Simulation summary

With PET-OMAD-S (machine-learned potential), we obtain for Ba3SnTe3S (Cm, no. 8) (remark: without LO-TO splitting) a maximum zone-center phonon frequency (no LO-TO splitting) of 186 1/cm.
With r²SCAN+rVV10, we obtain for BaSiTe3 (P-1, no. 2) (remark: without LO-TO splitting) a maximum zone-center phonon frequency (no LO-TO splitting) of 385 1/cm.
With rVV10, we obtain for Ti2CdCl4 (C2/m, no. 12) (at 2 gigapascals) (remark: without LO-TO splitting) a maximum zone-center phonon frequency (no LO-TO splitting) of 379 1/cm.
With PBEsol, we obtain for CrTiSiC3 (P3m1) (on the lattice of WTiSiC3) (remark: without LO-TO splitting) a maximum zone-center phonon frequency (no LO-TO splitting) of 708 1/cm.
With MACE-MPA-0 (machine-learned potential), we obtain for CdHgSeTe (Pm) (+1.6% uniaxial strain along [001], other dimensions held) (remark: without LO-TO splitting) a maximum zone-center phonon frequency (no LO-TO splitting) of 156 1/cm.
With r²SCAN, we obtain for TlVO2(SO4)·3H2O (P21) (remark: without LO-TO splitting) a maximum zone-center phonon frequency (no LO-TO splitting) of 3673 1/cm.
Calculations on ordered Hg0.2Zn0.8S (I-4, no. 82) ((001) biaxial strain, ε = +1.6%) with PBEsol (remark: without LO-TO splitting) yield a maximum zone-center phonon frequency (no LO-TO splitting) of 320 1/cm.
With HSE06, we obtain for Co2Zn2Ge (P-3m1, no. 164) (-2.4% strain along the [11-20] axis, no transverse cell relaxation) (remark: without LO-TO splitting) a maximum zone-center phonon frequency (no LO-TO splitting) of 316 1/cm.
Calculations on YZrC2 (P4/mmm, no. 123) with MACE-MPA-0 (machine-learned potential) (remark: without LO-TO splitting) yield a maximum zone-center phonon frequency (no LO-TO splitting) of 543 1/cm.
With LDA, we obtain for Cs3ReO4 (I-42m, no. 121) (remark: without LO-TO splitting) a maximum zone-center phonon frequency (no LO-TO splitting) of 863 1/cm.
With r²SCAN, we obtain for Hf2WNi (P4/mmm, no. 123) (remark: without LO-TO splitting) a maximum zone-center phonon frequency (no LO-TO splitting) of 168 1/cm.
With PBEsol, we obtain for Ru3IrGeSi3 (R3) (remark: without LO-TO splitting) a maximum zone-center phonon frequency (no LO-TO splitting) of 429 1/cm.
With PBEsol, we obtain for 2H-Si0.5Ge0.5 (at 2 gigapascals) (remark: without LO-TO splitting) a maximum zone-center phonon frequency (no LO-TO splitting) of 414 1/cm. In experiments on Si0.5Ge0.5 (diamond-type random alloy, Fd-3m), the highest zone-centre phonon is 490 cm⁻¹ (film, 300 K, Raman scattering).
With PBEsol, we obtain for ordered Hf0.5Zr0.5O2 (Cmmm, no. 65) (remark: without LO-TO splitting) a maximum zone-center phonon frequency (no LO-TO splitting) of 784 1/cm.
Calculations on B4PBiSb2 (R3m, no. 160) with PBEsol (remark: without LO-TO splitting) yield a maximum zone-center phonon frequency (no LO-TO splitting) of 735 1/cm.
With PBEsol, we obtain for NaBeAs (P4/nmm, no. 129) (remark: without LO-TO splitting) a maximum zone-center phonon frequency (no LO-TO splitting) of 533 1/cm.